First-principles data

1. hexagonal diamond elemental silicon (P63/mmc): r2SCAN atomic volume 20.2 Å³/atom; vs expt.: Si (Fd-3m): volume = 20.02 Å³/atom (diffraction)
2. In2AuCuSe4 (I-42m): r²SCAN+rVV10 number of 5p electrons per indium atom in filled states 1.5, number of 4p electrons per selenium atom in filled states 4.6, selenium 4p band centre (filled states only, Fermi level at zero) -3.75 eV